Computed values

* La2Rh3Bi2 (space group I213): DFT-r2SCAN unscreened plasma frequency 1.45 eV, root-mean-square Fermi velocity 2.21 ×10⁵ m/s, interconnect figure of merit ρλ 58.8 ×10⁻¹⁶ Ω m²
* W6PCl17 (space group C2), at a temperature of 300 K: r2SCAN+U+rVV10 frequency ω at which the normalized cumulative κL of 100 nm grains reaches 50% 23 cm-1, frequency ω at which the normalized cumulative κL of 100 nm grains reaches 90% 56 cm-1
* Co3YB2 (space group P6/mmm): MS2 spin moment per Co atom 0.60 μ_B
* C20H26N4O6S2 (space group P-1): DFT-HSE06 theoretical Eg 3.0 eV
* junction between Si1−xGex (x = 0.5) and Si, pseudomorphic on Si0.5Ge0.5(001): HSE06+SOC band offset CBM(Si) − CBM(Si0.5Ge0.5) -0.440 eV, band offset VBM(Si0.5Ge0.5) − VBM(Si) 0.264 eV, theoretical bandgap of Si0.5Ge0.5 0.968 eV, theoretical bandgap of Si 0.793 eV [measured: the interface of Si with Si0.5Ge0.5: conduction band offset = 185 meV (Si0.5Ge0.5's edge is the higher, film, 298 K, strain-symmetrized superlattice, I-V transport), valence band offset = 240 meV (Si0.5Ge0.5's edge is the higher, film, strained, on Si0.75Ge0.25 buffer, error 60 meV, in situ x-ray photoemission)]
* La2Rh4IrB4 (space group Fmmm): DFT-r2SCAN ε″ (interband, 0.5 eV) 27, ε″ (interband, 0.75 eV) 22, ε″ (interband, 1 eV) 26, ε″ (interband, 1.25 eV) 34, ε″ (interband, 1.5 eV) 23, ε″ (interband, 2 eV) 20
* Sn3Sc10As3 (space group P-62m): DFT-r2SCAN average Sc Bader charge 1.29 e, average Sn Bader charge -2.24 e, average As Bader charge -2.07 e
* Fe2CrV (space group Cmm2): DFT-r2SCAN heat of formation 0.1 eV per atom
* SnCdCu2Te3S (space group Cm): Boltzmann equation in r2SCAN+rVV10 coherence fraction κC/(κP + κC) at 300 K from r2SCAN BTE calculations 1.82 %, ratio of largest to smallest principal lattice thermal conductivity at 300 K from the phonon Boltzmann equation at the r²SCAN level 1.34, smallest eigenvalue of the κL tensor at 300 K (r2SCAN-BTE) 3.30 W/(m·K), mean fractional phonon linewidth at T = 300 K from r²SCAN Boltzmann transport calculations 2.14 %, average lattice thermal conductivity at 300 K (r2SCAN+rVV10) 3.9 W/(m·K)
* Cu3V (space group Fm-3m): optPBE-vdW (remark: without LO-TO splitting) highest-frequency Γ mode without LO–TO splitting 245 cm-1
* GaLiKI3 (space group P21/m): r2SCAN+rVV10 theoretical Eg 3.2 eV
* W2HoLiO8 (space group P2/c): DFT-r2SCAN W–O nearest-neighbor distance 1.78 Å, Li–O nearest-neighbor distance 2.05 Å, Ho–O nearest-neighbor distance 2.20 Å
* a-O-Si-N (36.4 at.% Si and 18.2 at.% N, balance O), Bi incorporated on the Si site (BiSi): DFT-HSE06 (remark: this method failed its lab check in oxides; a learned potential made the glass; HSE06 spreads holes too much in silica) standard deviation of the (+1/0) charge transition level above the VBM across sites 0.50 eV, standard deviation of the (0/-1) charge transition level above the VBM across sites 0.37 eV, standard deviation of the (-1/-2) charge transition level above the VBM across sites 0.97 eV
* YbTl2Cl4 (space group I4/mmm): DFT-r2SCAN heat of formation -1.8 eV per atom
* CoHf4P (space group P4/mcc): optB88-vdW average DOS within approximately ±0.4 eV of the Fermi level 0.858 states/eV per atom
* AuCu3-type Sn3Th, (1 1 0) surface plane: r2SCAN+rVV10 vacuum work function 4.1 eV
* KMg4(PO4)3 (space group Pnnm): DFT-r2SCAN conduction-band effective mass 0.50 mₑ
* CuCa2O2Cl2 (space group I4/mmm): r2SCAN and HSE06 high-frequency dielectric constant 3.74, ionic dielectric constant ε_ion 8.22, refractive index 1.93, birefringence Δn 0.117, normal-incidence reflectance below the band gap 0.101, optical polarizability 12.9 Å³ per formula unit
* CsNa2SbO4 (space group I-42m): DFT (LDA) (remark: without LO-TO splitting) highest-frequency Γ mode without LO–TO splitting 720 cm-1
* Y5Si3/ZnO(000-1) contact: r2SCAN with HSE06 band edges (remark: this method failed its lab check) n-SBH -0.35 eV, p-SBH 2.85 eV
* Y3GeN2 (space group P63/mmc), (10-11) surface plane: DFT (LDA) surface energy γ 1.5 J m⁻²
* Ca2Cu3Al (space group P63/mmc): DFT-r2SCAN average volume per atom 18 Å³ per atom
* Cr2Ni (space group Fmmm): DFT-r2SCAN (remark: without LO-TO splitting) highest-frequency Γ mode without LO–TO splitting 337 cm-1
* rock-salt CdS (space group Fm-3m), In incorporated on the Cd sublattice (InCd): r2SCAN with HSE06 band edges (remark: Its formation energy is below zero at every Fermi level, so either the crystal takes up this defect in bulk, or a competing phase that would limit it isn't listed) ε(+1/0) − Ev 1.23 eV, Ec − ε(+1/0) 0.00 eV [measured: CdS (P63mc): defect level below the conduction band = 33.8 meV (for In, donor, Cd site), defect level below the conduction band = 0.03 eV (for In, donor)]
* Sc3TlB (space group Pm-3m): DFT-r2SCAN average volume per atom 20 Å³ per atom [measured: volume = 18.47 Å³/atom (diffraction)]
* FeSrP (space group P4/nmm): r2SCAN+rVV10 Sr-4d N(EF) per eV per Sr atom 0.46, Fe-3d N(EF) per eV per Fe atom 0.67, P-3p N(EF) per eV per P atom 0.098
* Gd4Ba3O9 (space group R3): DFT-r2SCAN conduction-band effective mass 0.76 mₑ
* trigonal NiTe2(0001)/hexagonal BN(0001) stack: r2SCAN+rVV10 (remark: this method failed a lab check: work of separation) work of separation 0.324 J m⁻²
* Cu2SiTe3 (space group Cc), (001) surface: r2SCAN+rVV10 (remark: may be polar) surface energy γ 0.5 J m⁻²
* Co6FeW (space group P4/mmm): DFT-PBEsol (remark: not the ground state) heat of formation 0.0 eV per atom
* PuAuTlSe3 (space group Cmcm): r2SCAN+rVV10 Tl 6s PDOS per atom integrated over occupied states 1.9, occupied Tl 6s band center relative to the valence band maximum -4.67 eV, Tl 6p PDOS per atom integrated over occupied states 0.9, Au 5d PDOS per atom integrated over occupied states 9.5, occupied Au 5d band center relative to the valence band maximum -4.01 eV, Pu 6d PDOS per atom integrated over occupied states 2.4
* MgZnO2 (space group R-3m), Al on Mg's site, in the growth that favours it most: r2SCAN with HSE06 band edges formation energy in the +1 charge state with the Fermi level at the valence band maximum -2.51 eV, formation energy in the 0 charge state with the Fermi level at the valence band maximum 1.94 eV